{"formula": "Ga2MoTi3", "sg": "P-3m1, No. 164", "xc": "DFT-r2SCAN", "net moment [μB/atom]": 0.0}
{"formula": "Bi3InS6", "sg": "Ia-3, No. 206", "xc": "r2SCAN+rVV10", "net moment [μB/atom]": 0.0}
{"formula": "BGeMn3", "sg": "Pm-3m, No. 221", "xc": "DFT-r2SCAN", "net moment [μB/atom]": 2.1}
{"formula": "ClNbS5W2", "sg": "R3m, No. 160", "xc": "HSE06+D3", "net moment [μB/atom]": 0.0}
{"formula": "NdHfAl2", "sg": "R-3m", "xc": "DFT-r2SCAN", "remark": "4f moments left out", "net moment [μB/atom]": 0.0}
{"formula": "Ca5Pm7Tl2Sn2N4", "sg": "P2/m", "xc": "DFT-r2SCAN", "remark": "4f moments left out", "net moment [μB/atom]": 0.0}
{"formula": "SSe7Sn3V", "sg": "Cm, No. 8", "case": "freestanding sheet, 2-layer", "xc": "rVV10", "net moment [μB/atom]": 0.0}
{"formula": "GaIr2Mn4Si", "sg": "P-4m2, No. 115", "xc": "DFT-r2SCAN", "net moment [μB/atom]": 0.1}
{"formula": "Co3FeO12Sr6", "sg": "C2, No. 5", "xc": "r2SCAN+U", "net moment [μB/atom]": 0.6}
{"formula": "Ce6MgS12", "sg": "R-3", "xc": "r2SCAN+rVV10", "remark": "the magnetic order is undecided", "net moment [μB/atom]": 0.0}
{"formula": "MgAm2(BO3)2", "sg": "C2/m", "xc": "DFT-r2SCAN", "net moment [μB/atom]": 1.3}
{"formula": "Al(SCN)3", "sg": "P-31m", "xc": "r2SCAN+rVV10", "net moment [μB/atom]": 0.0}
{"formula": "Al2CrTi3", "sg": "Cmmm, No. 65", "xc": "DFT-r2SCAN", "net moment [μB/atom]": 0.0}
{"formula": "CsI3Mg", "sg": "P6_3/mmc, No. 194", "xc": "r2SCAN+rVV10", "net moment [μB/atom]": 0.0}
{"formula": "CoIr5Sc6", "sg": "Cmmm, No. 65", "xc": "DFT-r2SCAN", "net moment [μB/atom]": 0.0}
{"formula": "BrOPu", "sg": "P4/nmm, No. 129", "xc": "r2SCAN+U", "net moment [μB/atom]": 1.7}
{"formula": "CaCu5-type Cu5Eu", "xc": "DFT-r2SCAN", "net moment [μB/atom]": 1.2, "experiment": "saturation moment per atom = 1.167 μB (single crystal, 2 K, saturation magnetisation)"}
{"formula": "Bi2O9Se3", "sg": "P2_1/c, No. 14", "xc": "r2SCAN+rVV10", "net moment [μB/atom]": 0.0}
{"formula": "2-MnP4", "sg": "P-1, No. 2", "xc": "OFR2", "net moment [μB/atom]": 0.0}
{"formula": "Cl4V", "sg": "P-1, No. 2", "xc": "r2SCAN+U+rVV10", "net moment [μB/atom]": 0.2}
{"formula": "CdCu2O6W", "sg": "Pbca, No. 61", "xc": "r2SCAN+U", "net moment [μB/atom]": 0.0}
{"formula": "GaInS3", "sg": "Cmc2_1, No. 36", "xc": "HSE06+D3", "net moment [μB/atom]": 0.0}
{"formula": "Ni2RhSb", "sg": "C2/m, No. 12", "xc": "DFT-r2SCAN", "net moment [μB/atom]": 0.0}
{"formula": "FeNi2Pd9", "sg": "P4/mmm, No. 123", "xc": "DFT-r2SCAN", "net moment [μB/atom]": 0.7}
{"formula": "Co2MnNi9Pd3", "sg": "Cm, No. 8", "xc": "DFT-r2SCAN", "net moment [μB/atom]": 1.0}
{"formula": "CdCo2Pt8Zn", "sg": "I4/mmm, No. 139", "xc": "MVS", "net moment [μB/atom]": 0.5}
{"formula": "Nb", "xc": "DFT-r2SCAN", "net moment [μB/atom]": 0.0}
{"formula": "Mn6ZnGeN2", "sg": "P4/mmm", "xc": "DFT-HSE06", "net moment [μB/atom]": 0.8}
{"formula": "CoSeS", "sg": "Pmn21", "xc": "DFT-r2SCAN", "net moment [μB/atom]": 0.3}
{"formula": "FePt3Zn2", "sg": "P4/mmm, No. 123", "xc": "DFT-r2SCAN", "net moment [μB/atom]": 0.6}
{"formula": "NiPt2Rh", "sg": "P4/mmm, No. 123", "xc": "DFT-HSE06", "net moment [μB/atom]": 0.4}
{"formula": "LiBi2PtO6", "sg": "P21/c", "xc": "DFT-r2SCAN", "net moment [μB/atom]": 0.1}